Computed values

HSE06 gives Al3AsSe3 (space group Cm) a high-frequency relative permittivity of 6.03, a refractive index (RI) of 2.46, a birefringence of 0.029, a reflectance in the transparent region below the gap of 0.177 and an α_e of 25.3 Å³ per formula unit. Meep, on r2SCAN predicts that Bi5Ir2O12 (space group No. 12) has a wire-grid polarizer extinction ratio at 193 nm of 33.2 dB and a 193 nm transmittance as a wire-grid polarizer of 26 %. r2SCAN+rVV10 gives CsSmGeS4 (space group No. 19) a conduction-band effective mass of 1.30 m_0. r2SCAN predicts that Ni2B (space group No. 70) has a cell volume per atom of 8.5 Å³ per atom. As measured, Ni2B (I4/mcm) has a volume of 8.82 Å³/atom (diffraction). r2SCAN+rVV10+SOC predicts that YAgGe2S4 (space group P2/m) has a cell volume per atom of 20.4 Å³ per atom. r2SCAN gives CaNb2O6 (space group No. 12) a conduction-band effective mass of 1.22 m_0. r2SCAN+rVV10 with HSE06 band edges gives Fm-3m Cu(100) on P4mm BaTiO3(100) (remark: this method failed a lab check: a barrier's change between two metals on one substrate) a Schottky barrier Φ_n of 0.120 eV and a Schottky barrier Φ_p of 3.16 eV. r2SCAN+rVV10 predicts that Ga2SiSe (space group No. 122) has a density of 4.47 g/cm^3, a ΔE vs. competing phases of 42 meV per atom and a cohesive energy of 3.69 eV per atom. r2SCAN+SOC predicts that holes in Y2SnF8 (space group No. 12) has a thermoelectric power at room temperature and a carrier density of 1e+18 cm⁻³ of 658 μV/K, a thermoelectric power at room temperature and a carrier density of 1e+19 cm⁻³ of 460 μV/K, a thermoelectric power at room temperature and a carrier density of 1e+20 cm⁻³ of 262 μV/K and a thermoelectric power at room temperature and a carrier density of 1e+21 cm⁻³ of 79 μV/K. r2SCAN predicts that NaLa(CO3)2 (space group Pmc21) has a mean onsite force constant of the sodium atoms of 55 N/m, a mean onsite force constant of the lanthanum atoms of 188 N/m, a mean onsite force constant of the carbon atoms of 896 N/m and a mean onsite force constant of the oxygen atoms of 386 N/m. HSE06 gives the O–C complex (O_{C}–C_{Si}) in zinc blende SiC (remark: shallow levels aren't counted) a most positive stable charge state of 2 e and a most negative stable charge state of 1 e. r2SCAN gives Sr5Al5Sb (space group No. 187) a number of electrons in occupied 3p states per Al atom of 2.7, an Al 3p-band center vs. E_F (occupied states) of -2.45 eV, a number of electrons in occupied 5s states per Sb atom of 1.8, a Sb 5s-band center vs. E_F (occupied states) of -9.34 eV, a number of electrons in occupied 5p states per Sb atom of 4.8 and a Sb 5p-band center vs. E_F (occupied states) of -2.50 eV. r2SCAN gives Zr3Zn3N (space group No. 227) (600 K) a 3rd-order/2nd-order force ratio in percent for thermal displacements with classical statistics of 21, a percentage share of four-phonon interactions in the scattering of heat-conducting phonons of 13 and a percentage contribution of tunneling to thermal conductivity of 13. r2SCAN predicts that CaMgRu2Ge2 (space group No. 99) has a ratio of absorption cross-section to particle volume for a small sphere suspended in water at wavelengths of 400 to 700 nm of 17 μm²/μm³ and a ratio of absorption cross-section to particle volume for a small sphere suspended in water at wavelengths of 700 to 1350 nm of 4.4 μm²/μm³. r2SCAN+U+rVV10 shifted to the HSE06 gap gives Rb3LiCo2Br8 (space group P-3m1) a n_∞ of 1.73, a high-frequency relative permittivity of 2.98, a real refractive index (589 nm) of 1.76, a static electronic birefringence of 0.027, a Δn at 589 nm of 0.029 and a V-number of 30. r2SCAN predicts that CsBrF4 (space group Immm) has a ⟨q_Bader⟩(Cs) of 0.95 e, a ⟨q_Bader⟩(Br) of 1.51 e and a ⟨q_Bader⟩(F) of -0.62 e. r2SCAN predicts that Sr5In4Al (space group No. 123) has a g(E_F) of 0.51 per eV per atom. r2SCAN predicts that BaAu8Bi3 (space group No. 156) has a Fermi-level DOS including spin-orbit effects of 0.30 per eV per atom. r2SCAN gives MgMnP (space group No. 129) a L* of 70, a CIELAB a* of 1, a b* value of 4 and a CIELAB chroma C* of 5. r2SCAN with HSE06 band edges gives a native Ca interstitial (Ca_{i}) in CaZr(SO4)3 (space group No. 161) (remark: further charges may be stable) a number of unpaired spins in charge state +2 of 0.00 and a number of unpaired spins in charge state +1 of 1. r2SCAN+U gives a (110)-oriented surface of Ni3Mn3V4O16 (space group No. 20) a VBM depth below vacuum of 5.75 eV. EAM (force field) predicts that Ti2TaMo3 (space group Cmmm) (+2% uniaxial strain along [100], other dimensions held) (remark: without LO-TO splitting) has a highest Γ-point phonon frequency of 265 cm⁻¹. PBEsol gives CeNd2Os2 (space group No. 71) a density of 11.56 g/cm^3, a ΔE vs. competing phases of 0 meV per atom and a DOS at the Fermi level of 1.01 per eV per atom. HSE06+SOC predicts that holes in Cu4Mo5O17 (space group No. 2) (remark: The holes are so heavy that they may hop rather than move in bands, which the calculation assumes) has a thermoelectric power at 600 K and a carrier density of 1e+18 cm⁻³ of 737 μV/K, a thermoelectric power at 600 K and a carrier density of 1e+19 cm⁻³ of 538 μV/K, a thermoelectric power at 600 K and a carrier density of 1e+20 cm⁻³ of 340 μV/K and a thermoelectric power at 600 K and a carrier density of 1e+21 cm⁻³ of 145 μV/K. r2SCAN predicts that Nb2MoO6 (space group No. 60) has a magnetization M of 0.00 Bohr magnetons per atom. r2SCAN gives Mg2Bi (space group No. 139) a principal EFG component V_zz at the Bi site of -10.8 ×10²¹ V/m², an electric field gradient asymmetry η at the bismuth nucleus of 0.00, a Bi quadrupolar coupling constant C_Q (absolute value) of 110 MHz and a highest-frequency Bi NQR line of 18.3 MHz. r2SCAN+rVV10 predicts that V2TiS4Se2 (space group No. 156) has a cell volume per atom of 19.7 Å³ per atom. HSE06+D3(BJ) predicts that Cd substituting for Al in AuAlS2 (space group Ibam) (1 in 8) (remark: doubtful: it includes the strain energy of another functional's geometry) has a ΔE_sub of 2.52 eV. r2SCAN gives Hf2RhIr (space group Cmcm) an ω_p of 3.61 eV, a Fermi-surface rms average of v_F of 5.34 ×10⁵ m/s, a ρ_0 × λ of 21.2 ×10⁻¹⁶ Ω m², a ħω_p,min of 1.81 eV, an ω_p,max of 5.13 eV and an electrical resistivity times electron mean free path (ρ·λ) for transport along the best axis of 11.1 ×10⁻¹⁶ Ω m². r2SCAN+rVV10 with HSE06 band edges gives a ZrGeTe4(010)/Na2PtO2(001) stack a hole barrier from ZrGeTe4 into Na2PtO2 of 0.280 eV and an electron barrier from Na2PtO2 into ZrGeTe4 of -2.27 eV. r2SCAN predicts that Na2Hg(HF2)F4 (space group No. 58) has a shortest H–F distance of 1.14 Å, a shortest Hg–F distance of 2.05 Å and a shortest Na–F distance of 2.27 Å. r2SCAN with HSE06's shift gives amorphous HfAlOx (Hf:Al = 73:27) (remark: a learned potential made the glass) a computed Tauc optical gap of 5.555 eV and an optical constant n at 633 nm of 2.003.